Simulation summary

We ran r2SCAN meta-GGA on monoclinic CuPdTe$_{2}$ [C2/m, no. 12] and found that its DOS at the Fermi level is 0.45 per eV per atom.
We ran r2SCANh on rhombohedral bismuth sodium titanate [R3, no. 146] and found that its computed lowest direct bandgap is 4.05 eV, its computed SOC-corrected band gap is 3.69 eV, its calculated density is 6.04 g/cc and its decomposition energy ΔE$_{d}$ (compound minus competing phases) is 13 meV per atom. In experiments on Bi0.5Na0.5TiO3 (rhombohedral perovskite, R3c), the band gap is 3.3 eV. In experiments on Na0.5Bi0.5TiO3 (alloy, R3c), the optical gap is 3.03 eV (ceramic, direct-gap Tauc plot, UV-visible Tauc plot). In experiments on Na0.5Bi0.5TiO3 (alloy, rhombohedral perovskite, R3c), the density is 6.01 g/cm³ (ceramic, X-ray density, powder XRD Rietveld).
We ran r2SCAN+rVV10 on P6/mmm YGa$_{2}$ (11-20) covered by Cmcm ZrSi$_{2}$ (021) and found that its work of separation W$_{sep}$ is 2.24 J/m2, its minimum interfacial distance is 2.35 Å and its work function difference (ZrSi$_{2}$ minus YGa$_{2}$) is 0.48 eV.
We ran r2SCAN meta-GGA on Ag2CuTe2S6 [C2/m] and found that its ħω_p is 1.35 eV, its v$_{F}$,rms is 2.28 ×10⁵ m/s, its ρλ is 65.7 ×10⁻¹⁶ Ω m², its ħω_p,min is 1.15 eV, its maximum plasma energy ħω_p is 1.53 eV and its figure of merit ρλ along the optimal transport axis is 52.0 ×10⁻¹⁶ Ω m².
We ran r2SCAN meta-GGA on Nb6VPt [Pm-3] and found that its σ$_{abs}$/V for a small spherical nanoparticle in water at λ = 400–700 nm is 11 μm²/μm³ and its σ$_{abs}$/V for a small spherical nanoparticle in water at λ = 700–1350 nm is 2.9 μm²/μm³.
We ran r2SCAN meta-GGA on tetragonal Ti$_{4}$Nb$_{4}$Rh [I4/mmm, no. 139] and found that its EFG tensor eigenvalue V$_{zz}$ for Ti is 0.62 ×10²¹ V/m², its asymmetry parameter of the electric field gradient at Ti is 0.33, its Ti quadrupolar coupling magnitude is 3.71 MHz, its highest NQR transition frequency for Ti is 0.786 MHz, its EFG tensor eigenvalue V$_{zz}$ for Nb is -2.21 ×10²¹ V/m² and its asymmetry parameter of the electric field gradient at Nb is 0.23.
We ran r2SCAN meta-GGA on orthorhombic strontium orthogermanate [Ama2, no. 40] (remark: without LO-TO splitting) and found that its highest Γ-point phonon frequency is 748 cm⁻¹.
We ran r2SCAN meta-GGA on Ti2NbP [Cmcm] and found that its maximum ρλ over the transport axes is 21.0 ×10⁻¹⁶ Ω m².
We ran DFT-LDA on rhombohedral Zr$_{3}$N$_{2}$ [R-3m, no. 166] (uniaxial strain ε = +2.4% along [1-100]) and found that its computed band-gap energy is 0.00 eV.
We ran r2SCAN meta-GGA on Sr2InNbO6 [C2/m] and found that its K$_{0}$ is 159 GPa.
We ran MS1 on tetragonal TaVSi [P4/nmm, no. 129] and found that its D(E) averaged from about 0.4 eV below to about 0.4 eV above E$_{F}$ is 0.502 states/eV per atom.
We ran rSCAN on 2H-silicon carbide and found that its atomic volume is 10.3 A^3/atom. Experimentally, it has a volume of 10.34 Å³/atom (diffraction).
We ran r2SCAN+rVV10 on P6$_{3}$/mmc Tc (0001) covered by Fm-3m ThP (100) and found that its work of separation W$_{sep}$ is 2.93 J/m2, its minimum interfacial distance is 2.45 Å and its work function difference (ThP minus Tc) is -1.86 eV.
When an O monovacancy (VO) in tetragonal ordered Ba$_{0.25}$Sr$_{0.75}$TiO$_{3}$ [P4/mmm, no. 123] (2h position, fractional coordinates 0.5, 0.5, 0.25) is calculated with DD-RSH-CAM (remark: further charges may be stable; By its imaginary polar vibration the perfect crystal would distort at 0 K, and these numbers are for the undistorted form), the (+2/+1) thermodynamic transition level above the valence band edge is 4.20 eV, the (+2/+1) thermodynamic transition level below the conduction band edge is 0.00 eV, the (+1/0) thermodynamic transition level above the valence band edge is 4.20 eV and the (+1/0) thermodynamic transition level below the conduction band edge is 0.00 eV.
When triclinic ordered Sc$_{0.4}$In$_{0.2}$Ga$_{0.4}$N [P-1, no. 2] is calculated with DFT (PBEsol), the computed band-gap energy is 1.83 eV.
We ran r2SCAN meta-GGA on Cs2Ag2TiTe4 [C222] and found that its calculated density is 5.253 g/cc, its mean nearest-neighbor separation is 2.956 Å, its a is 6.578 Å, its unit cell dimension b is 15.25 Å, its c-axis lattice parameter is 6.555 Å and its mean distance between the silver site and the 4 closest atoms is 2.807 Å.
We ran DFT (PBEsol) on tetragonal LaZr$_{3}$ [P4/mmm, no. 123] and found that its heat of formation is 0.10 eV/atom.
When Rb2CeUN4 [P2/m] is calculated with HSE06 hybrid DFT, the computed lowest direct bandgap is 2.75 eV, the computed SOC-corrected band gap is 2.32 eV and the computed minimum direct band gap with spin-orbit coupling is 2.52 eV.
We ran HSE06 + SOC on holes in Ag2ZnGeSe4 [I-4] and found that its maximum S²σ/τ at 300 K for abs(S) ≥ 100 μV/K is 7.3 ×10¹⁰ W/(m K² s).
When a F-on-O substitution (FO) in monoclinic Ca$_{2}$LaNbO$_{6}$ [Pc, no. 7] (at (0.97, 0.47, 0.81), Wyckoff 2a) is calculated with r2SCAN with HSE06 band edges (remark: further charges may be stable), the luminescence band width at 300 K for capture of a hole by the defect with charge 0 is 0.69 eV.
When TaW2MoB4 [Pmm2] is calculated with r2SCAN meta-GGA, the interband contribution to ε$_{2}$ at 3 eV is 13 and the interband contribution to ε$_{2}$ at 5 eV is 14.
When monoclinic Y$_{6}$IrS$_{5}$ [C2/m, no. 12] is calculated with DFT (PBEsol), the ρ$_{ph}$(300 K) along the most conductive axis is 67.03 μΩ-cm, the resistivity anisotropy ρ$_{max}$/ρ$_{min}$ is 1.38, the resistivity due to phonon scattering at 77 K, calculated with Ziman's formula is 12.29 μΩ-cm, the temperature coefficient of the phonon-limited resistivity at 300 K is 0.364 % per K, the τ$_{Drude}$(300 K) is 10.1 fs and the plasma frequency (PBEsol) is 2.48 eV.
When conduction electrons in monoclinic Ba$_{3}$Mg$_{2}$Sb$_{4}$ [C2/m, no. 12] is calculated with HSE06 + SOC, the peak τ-scaled power factor σS²/τ at 300 K is 5.3 ×10¹⁰ W/(m K² s), the peak τ-scaled power factor σS²/τ at 600 K is 9.3 ×10¹⁰ W/(m K² s) and the peak τ-scaled power factor σS²/τ at 900 K is 13 ×10¹⁰ W/(m K² s).
When Pt5SnSi [P4/mmm] is calculated with r2SCAN meta-GGA, the heat of formation is -0.57 eV/atom.
We ran r2SCAN meta-GGA on monoclinic La$_{3}$Al$_{5}$TaO$_{14}$ [C2, no. 5] (remark: the magnetic order is undecided) and found that its maximum atomic magnetic moment μ$_{max}$ is 0.33 μ_B, its J$_{s}$ is 0.04 T and its energy gain of the FM state over the most stable alternative spin configuration is 0.0 meV per magnetic atom.
We ran r2SCAN with HSE06 band edges on interstitial Y (Y$_{\mathrm{i}}$) in monoclinic yttrium oxyfluoride [P2$_{1}$/c, no. 14] (remark: further charges may be stable) and found that its (0/-2) thermodynamic transition level above the valence band edge is 5.96 eV, its (0/-2) thermodynamic transition level below the conduction band edge is 0.70 eV, its (-2/-3) thermodynamic transition level above the valence band edge is 6.60 eV and its (-2/-3) thermodynamic transition level below the conduction band edge is 0.06 eV.
We ran r2SCAN meta-GGA on tetragonal Sr$_{11}$(CN$_{2}$)$_{2}$N$_{6}$ [P4$_{2}$/mnm, no. 136] and found that its rate of change of the band gap with pressure is 18.8 meV/GPa, its computed band gap volume deformation potential is -1.13 eV, its computed change in the smallest direct energy gap per unit volumetric strain is -1.13 eV and its modulus of hydrostatic compression is 59.9 GPa.
We ran r2SCAN meta-GGA on Zr3IrPtAuZn3 [P-6] and found that its elastic stiffness constant C$_{11}$ is 239 GPa, its elastic stiffness constant C$_{12}$ is 116 GPa, its elastic stiffness constant C$_{13}$ is 126 GPa, its elastic stiffness constant C$_{33}$ is 175 GPa and its elastic stiffness constant C$_{44}$ is 73.2 GPa.
When tetragonal Ti$_{2}$Ir$_{2}$Co$_{2}$MgGa [P-4m2, no. 115] is calculated with DFT (PBEsol), the net magnetic moment μ is 0.13 μ_B/atom.
When monoclinic ZrTeS$_{4}$ [P2/m, no. 10] is calculated with PET-OMat-S+D3(BJ) (machine-learned potential), the lowest zone-center optical phonon frequency (negative if imaginary) is 49.25 cm⁻¹.
We ran r2SCAN with HSE06 band edges on a Mn-on-Li substitution (MnLi) in lithiowodginite (LiTa$_{3}$O$_{8}$) (at the defect's most favorable μ limit) (remark: further charges may be stable) and found that its charge-state +5 formation energy (E$_{F}$ at the VB maximum) is -9.38 eV, its charge-state +4 formation energy (E$_{F}$ at the VB maximum) is -9.03 eV, its charge-state +3 formation energy (E$_{F}$ at the VB maximum) is -8.65 eV, its charge-state +2 formation energy (E$_{F}$ at the VB maximum) is -6.77 eV and its charge-state +1 formation energy (E$_{F}$ at the VB maximum) is -4.39 eV.
We ran HSE06 hybrid DFT on ZrNiC [P-62m] and found that its computed band-gap energy is 0.00 eV.